Simulation summary

When orthorhombic ZrPt7Ge2 (space group Fmmm, No. 69) is calculated with r2SCAN, the lattice constant a is 5.696 Å, the lattice constant b is 5.697 Å and the lattice constant c is 20.28 Å.
When N substituting for O in HfGeO4 (space group C2/c) (1 in 16) is calculated with r2SCAN, the lattice constant a is 6.862 Å, the lattice constant b is 10.50 Å, the lattice constant c is 4.859 Å, the mean distance from the doped site to its nearest neighbour is 1.821 Å and the change in volume per atom is 0.904 %.
When monoclinic SrP3 (space group C2/m, No. 12) is calculated with r2SCAN, the lattice constant a is 11.41 Å, the lattice constant b is 7.537 Å, the lattice constant c is 4.571 Å, the density is 3.314 g/cm³, the mean distance to the nearest neighbour is 2.413 Å and the β of the conventional cell is 113.0 °. When it is measured, a = 9.199 Å (quoted crystal data, on the paper's own axes).
When NbMo4Pt2Cu (space group P-4m2) is calculated with r2SCAN, the lattice constant a is 4.943 Å, the lattice constant c is 5.031 Å, the density is 12.57 g/cm³ and the mean distance to the nearest neighbour is 2.524 Å.
We ran HSE06+D3 on hexagonal LuHI2 (space group P6_3/mmc, No. 194) (-0.8% uniaxial strain along [11-20]) and found that its lattice constant a is 3.914 Å, its mean distance to the nearest neighbour is 2.655 Å, its shortest distance from I to its first shell of neighbours is 3.066 Å and its longest distance from I to its first shell of neighbours is 3.076 Å.
When substitutional Se on the O site (site 1 of 3) in monoclinic LaB3O6 (space group C2/c, No. 15) (1 in 36) is calculated with HSE06, the lattice constant a is 10.28 Å, the lattice constant b is 8.195 Å, the lattice constant c is 6.779 Å, the mean distance from the doped site to its 2 nearest neighbours is 2.012 Å and the change in volume per atom is 4.403 %.
We ran r2SCAN on L12 TiRh3 and found that its lattice constant a is 3.825 Å, its density is 10.58 g/cm³, its mean distance to the nearest neighbour is 2.705 Å, its shortest distance from Ti to its first shell of neighbours is 2.705 Å and its longest distance from Ti to its first shell of neighbours is 2.705 Å. Measurements on TiRh3 (Pm-3m) find a = 3.821 Å (AuCu3 type) and a density of 10.51 g/cm³.
When monoclinic ordered Ca2SiSe3.5S0.5 (space group Pm, No. 6) (+1.6% biaxial strain in the (100) plane) is calculated with r2SCAN, the lattice constant a is 6.165 Å, the lattice constant b is 10.07 Å, the lattice constant c is 6.336 Å, the density is 3.634 g/cm³, the mean distance to the nearest neighbour is 2.420 Å and the shortest distance from Se to its first shell of neighbours is 2.271 Å.
We ran r2SCAN+D3(BJ) on trigonal Hf2Zr2NbS10 (space group P3m1, No. 156) (+1% biaxial strain in the (0001) plane) and found that its lattice constant a is 3.629 Å, its lattice constant c is 29.11 Å, its density is 4.767 g/cm³, its mean distance to the nearest neighbour is 2.541 Å, its shortest distance from Zr to its first shell of neighbours is 2.554 Å and its longest distance from Zr to its first shell of neighbours is 2.554 Å.
We ran HSE06 on Cu2BiInSe4 (space group I-42m) and found that its lattice constant a is 6.042 Å, its lattice constant c is 11.65 Å, its density is 5.987 g/cm³ and its mean distance to the nearest neighbour is 2.533 Å.
We ran revPBE on cubic ScAu (space group Pm-3m, No. 221) and found that its lattice constant a is 3.430 Å. In experiments on it, a = 3.369 Å (experimental lattice constant quoted from earlier work).
We ran vdW-DF2 on orthorhombic Cr3C2 and found that its lattice constant a is 5.600 Å, its lattice constant b is 2.845 Å and its lattice constant c is 11.653 Å. As measured, it has a = 5.553 Å (on the paper's own axes).
When tetragonal ordered LiGa0.5Al0.5Se2 (space group I-42m, No. 121) is calculated with r2SCAN, the lattice constant a is 5.512 Å, the lattice constant c is 12.08 Å, the density is 3.858 g/cm³ and the mean distance to the nearest neighbour is 2.437 Å.
We ran PBEsol on In2AlF6 (space group C2/m) and found that its lattice constant a is 7.855 Å, its lattice constant b is 7.218 Å, its lattice constant c is 4.800 Å, its density is 4.918 g/cm³, its mean distance to the nearest neighbour is 1.882 Å and its β of the conventional cell is 113.1 °.
We ran r2SCAN on body-centered cubic V (+1.5% uniaxial strain along [111]) and found that its lattice constant a is 2.985 Å, its density is 6.364 g/cm³, its mean distance to the nearest neighbour is 2.572 Å, its shortest distance from V to its first shell of neighbours is 2.572 Å, its longest distance from V to its first shell of neighbours is 2.622 Å and its mean transverse strain is -0.685 %. In the lab, unstrained V (Im-3m) shows a density of 6.1 g/cm³ (293 K). In the lab, unstrained V (bcc, Im-3m) shows a = 3.024 Å.
We ran r2SCAN+rVV10 on Rh (space group Fm-3m) and found that its lattice constant a is 3.788 Å. When it is measured, a = 3.82 Å (fcc).
We ran HSE06 on monoclinic Au2CdSiS3Te (space group Cm, No. 8) and found that its lattice constant a is 8.438 Å, its lattice constant b is 7.960 Å, its lattice constant c is 7.146 Å, its density is 6.431 g/cm³, its mean distance to the nearest neighbour is 2.303 Å and its β of the conventional cell is 125.3 °.
When orthorhombic FeAg3F7 (space group Cmmm, No. 65) is calculated with r2SCAN, the lattice constant a is 7.425 Å, the lattice constant b is 10.64 Å, the lattice constant c is 3.902 Å, the density is 5.520 g/cm³, the mean distance to the nearest neighbour is 2.068 Å and the shortest distance from Fe to its first shell of neighbours is 1.920 Å.
We ran r2SCAN on tetragonal Y6Co4NiPd (space group I4/mmm, No. 139) and found that its lattice constant a is 4.825 Å, its lattice constant c is 20.36 Å, its density is 6.545 g/cm³, its mean distance to the nearest neighbour is 2.929 Å, its shortest distance from Pd to its first shell of neighbours is 2.972 Å and its longest distance from Pd to its first shell of neighbours is 2.972 Å.
We ran r2SCAN on Au7Ag2In2 (space group C2/m) and found that its lattice constant a is 9.188 Å, its lattice constant b is 9.813 Å, its lattice constant c is 5.344 Å, its density is 14.29 g/cm³, its mean distance to the nearest neighbour is 2.771 Å and its β of the conventional cell is 118.4 °.
We ran PBEsol on ErZrBi (space group P4/nmm) (at 3 GPa) and found that its lattice constant a is 4.341 Å, its lattice constant c is 8.057 Å, its density is 10.22 g/cm³, its mean distance to the nearest neighbour is 3.088 Å, its shortest distance from Er to its first shell of neighbours is 3.114 Å and its longest distance from Er to its first shell of neighbours is 3.470 Å.
We ran r2SCAN on orthorhombic ordered In0.25Ga0.75P0.25Sb0.75 (space group Pmm2, No. 25) and found that its lattice constant a is 4.281 Å, its lattice constant b is 8.620 Å, its lattice constant c is 6.046 Å, its density is 5.360 g/cm³ and its mean distance to the nearest neighbour is 2.559 Å.
When Cr3Si-type V3Ge is calculated with r2SCAN, the lattice constant a is 4.736 Å, the density is 7.051 g/cm³ and the mean distance to the nearest neighbour is 2.438 Å. As measured, it has a = 4.76 Å (beta-W type (A15)).
We ran r2SCAN on ZrTi3Si3Ge (space group Pm) and found that its lattice constant a is 5.120 Å, its lattice constant b is 3.654 Å, its lattice constant c is 7.232 Å, its density is 5.138 g/cm³, its mean distance to the nearest neighbour is 2.524 Å and its β of the conventional cell is 110.7 °.
When Mg substituting for Ti (site 1 of 2) in Ti2Ir2Co2GaAl (space group P-4m2) (1 in 8) is calculated with r2SCAN, the lattice constant a is 4.236 Å, the lattice constant c is 5.996 Å, the mean distance from the doped site to its 8 nearest neighbours is 2.647 Å and the change in volume per atom is -0.170 %.
When rhombohedral MoAg (space group R-3m, No. 166) is calculated with r2SCAN, the lattice constant a is 2.754 Å, the lattice constant c is 14.87 Å, the density is 10.39 g/cm³ and the mean distance to the nearest neighbour is 2.754 Å.
When SrGa2Al6 (space group P4/mmm) is calculated with r2SCAN, the lattice constant a is 4.136 Å and the lattice constant c is 9.837 Å.
When hexagonal Tl3BO3 (space group P6_3/m, No. 176) is calculated with r2SCAN, the lattice constant a is 9.319 Å, the lattice constant c is 3.737 Å, the density is 7.940 g/cm³ and the mean distance to the nearest neighbour is 1.846 Å. When Tl3BO3 (P63/m) is measured, a = 9.275, c = 3.775 Å (diffraction).
We ran HSE06 on monoclinic BaMoO4 (space group P2_1/m, No. 11) and found that its lattice constant a is 4.763 Å, its lattice constant b is 5.910 Å, its lattice constant c is 7.596 Å, its density is 4.641 g/cm³, its mean distance to the nearest neighbour is 1.893 Å and its β of the conventional cell is 95.84 °. Measurements on BaMoO4 (I41/a) find a density of 4.975 g/cm³ (298 K).
We ran r2SCAN on cubic Mn (space group Fm-3m, No. 225) and found that its lattice constant a is 3.472 Å, its density is 8.720 g/cm³, its mean distance to the nearest neighbour is 2.455 Å and its mean distance from Mn to its 12 nearest neighbours is 2.455 Å. When Mn (bcc) is measured, the density is 7.43 g/cm³ (293 K).
We ran r2SCAN on ScZnRhO4 (space group Imma) (-0.75% biaxial strain in the (100) plane) and found that its lattice constant a is 6.170 Å, its lattice constant b is 6.110 Å, its lattice constant c is 8.343 Å, its density is 5.855 g/cm³, its mean distance to the nearest neighbour is 1.997 Å and its shortest distance from Rh to its first shell of neighbours is 2.065 Å.
When orthorhombic ordered Zr0.5Ti0.5Si (space group Pmn2_1, No. 31) is calculated with r2SCAN, the lattice constant a is 3.716 Å, the lattice constant b is 6.753 Å, the lattice constant c is 5.173 Å, the density is 4.996 g/cm³, the mean distance to the nearest neighbour is 2.535 Å and the mean distance from Ti to its 7 nearest neighbours is 2.648 Å.